Calculated properties

Al₂VO₄ in #74; r2SCAN+U; largest atomic moment: 2.13 μB; magnetisation: 0.00 T; lead of parallel spins over the best other order: -228.4 meV per magnetic atom
TiVSn in #107; r2SCAN; largest atomic moment: 1.51 μB; magnetisation: 0.23 T; size of the spin polarisation at Fermi level: 96 %; lead of parallel spins over the best other order: 56 meV per magnetic atom
Mo₂O₃ in #70; r2SCAN+U; largest atomic moment: 1.73 μB; magnetisation: 0.00 T
Rb4Cr3Cl10 in C2; r2SCAN+U+rVV10 (remark: the magnetic order is undecided); largest atomic moment: 3.41 μB; magnetisation: 0.10 T; lead of parallel spins over the best other order: -32 meV per magnetic atom
NbSiO4 in I41/amd; r2SCAN+rVV10; largest atomic moment: 0.54 μB; magnetisation: 0.00 T; lead of parallel spins over the best other order: -13 meV per magnetic atom
Mn₂O₃ in #148; r2SCAN; largest atomic moment: 3.91 μB; magnetisation: 0.00 T; lead of parallel spins over the best other order: -80 meV per magnetic atom; vs expt.: Mn2O3 (Pbca): ordered moment 3.1 μB (for Mn, 2 K, neutron powder diffraction)
Fe₃GaO₆ in #33; r2SCAN; largest atomic moment: 3.81 μB; magnetisation: 0.56 T; lead of parallel spins over the best other order: -260 meV per magnetic atom
CaFe₂O₄ in #4; r2SCAN+U; largest atomic moment: 3.69 μB; magnetisation: 0.00 T; lead of parallel spins over the best other order: -266 meV per magnetic atom; vs expt.: CaFe2O4 (Pnma): ordered moment 4 μB (for Fe, 4.2 K)
CrFeAs₄ in #10; r2SCAN; largest atomic moment: 2.51 μB; magnetisation: 0.00 T; size of the spin polarisation at Fermi level: 0.0 %; lead of parallel spins over the best other order: -67 meV per magnetic atom
CaMnCo4 in Cmmm; r2SCAN; largest atomic moment: 3.72 μB; magnetisation: 1.40 T; size of the spin polarisation at Fermi level: 45 %; lead of parallel spins over the best other order: 108 meV per magnetic atom
1:2 ordered perovskite Ba₃CoNb₂O₉; r2SCAN+U; largest atomic moment: 2.65 μB; magnetisation: 0.00 T; lead of parallel spins over the best other order: -1 meV per magnetic atom; vs expt.: ordered moment 0.97 μB (for Co, 0.24 K, neutron powder diffraction), saturation moment per atom 0.1 μB (powder, in a saturating field, 0.5 K, SQUID magnetometry)
YCoI in #164; r2SCAN+rVV10 (remark: the magnetic order is undecided); largest atomic moment: 1.64 μB; magnetisation: 0.16 T; size of the spin polarisation at Fermi level: 22 %; lead of parallel spins over the best other order: 0.5 meV per magnetic atom
LuMn₆Ge₆ in #191; r2SCAN; largest atomic moment: 2.43 μB; magnetisation: 0.00 T; size of the spin polarisation at Fermi level: 0.0 %; lead of parallel spins over the best other order: -21 meV per magnetic atom; vs expt.: ordered moment 2.12 μB (for Mn, 2 K, neutron powder diffraction)
LiO₃ in #138; r2SCAN (remark: the magnetic order is undecided); largest atomic moment: 0.33 μB; magnetisation: 0.00 T; lead of parallel spins over the best other order: -0.3 meV per magnetic atom
HfTi2Sb in P42/mmc; r2SCAN (remark: the magnetic order is undecided); largest atomic moment: 0.72 μB; magnetisation: 0.35 T; size of the spin polarisation at Fermi level: 1 %; lead of parallel spins over the best other order: 0.0 meV per magnetic atom
Cs3Fe3O2Cl8 in Imm2; r2SCAN+U; largest atomic moment: 3.58 μB; magnetisation: 0.00 T; lead of parallel spins over the best other order: -196 meV per magnetic atom
MgMn2O4 in P4122; r2SCAN (remark: the magnetic order is undecided); largest atomic moment: 3.86 μB; magnetisation: 0.32 T; lead of parallel spins over the best other order: -36 meV per magnetic atom; vs expt.: MgMn2O4 (phase not stated): saturation moment per atom 0.029 μB (4.2 K, approximate)
double perovskite Ca₂FeReO₆; r2SCAN+U; largest atomic moment: 3.44 μB; magnetisation: 0.30 T; lead of parallel spins over the best other order: 32 meV per magnetic atom; vs expt.: ordered moment 4.2 μB (monoclinic double perovskite, low-temperature phase 2, for Fe, 2 K, neutron powder diffraction), saturation moment per atom 0.312 μB (polycrystal, 4 K, extraction magnetometry at 30 T)
BaCoTeO6 in P6322; r2SCAN+U; largest atomic moment: 0.96 μB; magnetisation: 0.00 T; lead of parallel spins over the best other order: -1 meV per magnetic atom
Pt₂CrO₆ in #136; r2SCAN+U; largest atomic moment: 2.17 μB; magnetisation: 0.25 T; size of the spin polarisation at Fermi level: 99 %; lead of parallel spins over the best other order: 41 meV per magnetic atom
Cr₅F₁₂ in #21; r2SCAN+U; largest atomic moment: 3.10 μB; magnetisation: 0.10 T; lead of parallel spins over the best other order: -84 meV per magnetic atom
Ba₄Cu₃ReO₁₂ in #166; r2SCAN (remark: the magnetic order is undecided); largest atomic moment: 0.71 μB; magnetisation: 0.09 T
GdRh4Cd5 in P4/m; r2SCAN; largest atomic moment: 7.04 μB; magnetisation: 0.46 T; size of the spin polarisation at Fermi level: 2 %; lead of parallel spins over the best other order: 1 meV per magnetic atom
TiCl₂F in #109; r2SCAN+U+rVV10 (remark: the magnetic order is undecided); largest atomic moment: 0.68 μB; magnetisation: 0.13 T; lead of parallel spins over the best other order: 0.0 meV per magnetic atom
K₃RuO₄ in #2; r2SCAN; largest atomic moment: 0.47 μB; magnetisation: 0.00 T; lead of parallel spins over the best other order: -1.4 meV per magnetic atom
L12 Mn3Sb in Pm-3m; r2SCAN; largest atomic moment: 4.00 μB; magnetisation: 0.57 T; size of the spin polarisation at Fermi level: 49 %; lead of parallel spins over the best other order: -119 meV per magnetic atom
ZnMnTi2O6 in R3; r2SCAN+U; largest atomic moment: 4.15 μB; magnetisation: 0.00 T; lead of parallel spins over the best other order: -2 meV per magnetic atom
NbSeS in #164; PBE; largest atomic moment: 0.05 μB; magnetisation: 0.02 T; size of the spin polarisation at Fermi level: 12 %; lead of parallel spins over the best other order: 0.0 meV per magnetic atom
YMn₄Ni₂Ge₂ in #139; r2SCAN+rVV10; largest atomic moment: 3.72 μB; magnetisation: 1.40 T; size of the spin polarisation at Fermi level: 33 %; lead of parallel spins over the best other order: 16 meV per magnetic atom
Co₄Sb₂O₇ in #160; r2SCAN+U; largest atomic moment: 2.54 μB; magnetisation: 0.00 T; lead of parallel spins over the best other order: -50 meV per magnetic atom
CuCr₂Se₄ in #164; r2SCAN; largest atomic moment: 3.13 μB; magnetisation: 0.43 T; size of the spin polarisation at Fermi level: 82 %; lead of parallel spins over the best other order: 35 meV per magnetic atom; vs expt.: CuCr2Se4 (Fd-3m): ordered moment 2.64 μB (for Cr, by polarised neutron diffraction, on a single crystal); CuCr2Se4 (phase not stated): saturation moment per atom 0.686 μB (4 K, at 10 kOe)
LaCo₂ in #160; r2SCAN; largest atomic moment: 1.65 μB; magnetisation: 0.00 T; size of the spin polarisation at Fermi level: 0.0 %; lead of parallel spins over the best other order: -44 meV per magnetic atom